DFT results

| Compound | Space group | Case | Functional | Result | measured |
|---|---|---|---|---|---|
| AlBaPtSr | R3m | - | r2SCAN+rVV10 | states at the Fermi level 0.71 per eV per atom | - |
| As₄LaSr₂Zn₂ | C2/m | - | r2SCAN+rVV10 | calculated band gap 0.00 eV | - |
| CrGa₃Mg₂ | Cmcm | - | r2SCAN | formation energy -0.19 eV per atom | - |
| hcp Ru | P6₃/mmc | -3% uniaxial strain parallel to [112̄0] | rSCAN | calculated band gap 0.00 eV | unstrained Ru (P63/mmc): band gap 0 eV (a metal, no gap) |
| CrO₆SbZr | P4₂nm | calculated at 300 K | r2SCAN+U | frequency below which heat is carried (50%) 82 cm-1; frequency below which heat is carried (90%) 213 cm-1 | - |
| BaC₂CoO₆ | P1̄ | - | HSE06 | sizes of the largest moments within atomic spheres (Co) 2.65 μB | - |
| EuHI | P4/nmm | - | r2SCAN+rVV10 | bulk over shear modulus 1.42; longitudinal sound speed 2.68 km/s; transverse sound speed 1.61 km/s; mean sound speed 1.79 km/s; Debye temperature 183 K; minimum lattice thermal conductivity 0.39 W/(m K) | - |
| CdHgS₂ | P3m1 | superlattice, 1/1 stacking | r2SCAN | density 6.085 g/cm³; mean distance to the nearest neighbour 2.553 Å; lattice constant a 4.181 Å; lattice constant c 6.797 Å; mean distance from Cd to its 4 nearest neighbours 2.548 Å; mean distance from Hg to its 4 nearest neighbours 2.566 Å | - |